Reported measurements

formula & method & unit-cell volume [Å³] \\
\hline
Mn2B (tetragonal, I4/mcm, 12 atoms per cell) & experiment & 111.6 \\
Nd2Tl (P63/mmc, 6 atoms per cell, diffraction) & experiment & 179 \\
C8H7N5O2 (P-1, Z = 2, 173 K, diffraction) & experiment & 457.3 \\
Hf3B2Ir5 (P4/mbm, Z = 2, diffraction) & experiment & 285 \\